Computed values

Crystal & Symmetry & Functional & Remark & Energy of formation [eV per atom] & experiment \\
\hline
monoclinic Ba2Cu3VS6 & No. 15 & r2SCAN meta-GGA & - & -1.26 & - \\
tetragonal CuBO2 & No. 122 & HSE06 hybrid DFT & - & -1.59 & - \\
Ga7Te10 & R32 & r2SCAN+SOC & doubtful: it includes the strain energy of another functional's geometry & -0.40 & formation enthalpy = -958 kJ/mol (relying on a tabulated enthalpy of Ga₂Te₃, at 298 K, by the electromotive force method) \\
tetragonal Sr2ZnIn8 & No. 123 & r2SCAN meta-GGA & - & -0.29 & - \\
monoclinic Ta2HfSnSe8 & No. 12 & DFT-LDA & doubtful: it includes the strain energy of another functional's geometry & -0.76 & - \\
orthorhombic YBiO & No. 63 & r2SCAN+rVV10 & - & -2.32 & - \\
Ba6Ga5 & Immm & r2SCAN meta-GGA & - & -0.34 & - \\
BeI2 & Ibam & HSE06+D3 & - & -0.60 & BeI2 (phase not stated): formation enthalpy = -192.5 kJ/mol, or -0.665 eV/atom (298.15 K) \\
hexagonal SrGaAsO & No. 186 & r2SCAN meta-GGA & - & -1.80 & - \\
monoclinic MoZn & No. 11 & r2SCAN meta-GGA & - & 0.05 & - \\
orthorhombic tetrapotassium hexaniobate (K4Nb6O17) & No. 33 & HSEsol & - & -2.72 & - \\
orthorhombic ScTeSe & No. 63 & r2SCAN+rVV10 & - & -1.43 & - \\
tetragonal SrAg5Ga & No. 119 & SCAN & doubtful: it includes the strain energy of another functional's geometry & -0.17 & - \\
tetragonal Mg3Y2Sc & No. 123 & optB88-vdW & doubtful: it includes the strain energy of another functional's geometry & -0.07 & - \\
cubic Rh3Sn & No. 221 & r2SCAN meta-GGA & - & -0.25 & - \\
orthorhombic Ti4ZnBi & No. 65 & r2SCAN meta-GGA & - & -0.14 & - \\
tetragonal Co3Si5 & No. 118 & r2SCAN meta-GGA & - & -0.10 & - \\
trigonal CdHg2Se3 & No. 156 & DFT (PBEsol) & - & -0.33 & - \\
V6MnCo & Amm2 & DFT (PBEsol) & - & -0.17 & - \\
hexagonal MgPdP & No. 189 & r2SCAN meta-GGA & - & -0.66 & - \\
Co2MoAl & Fm-3m & r2SCAN meta-GGA & - & -0.23 & - \\
monoclinic MgRu2O5 & No. 14 & r2SCAN meta-GGA & - & -1.58 & - \\
HoPtSi & Pnma & r2SCAN meta-GGA & - & -1.31 & - \\
cubic Ba2CaSeO6 & No. 225 & r2SCAN+rVV10 & - & -2.47 & - \\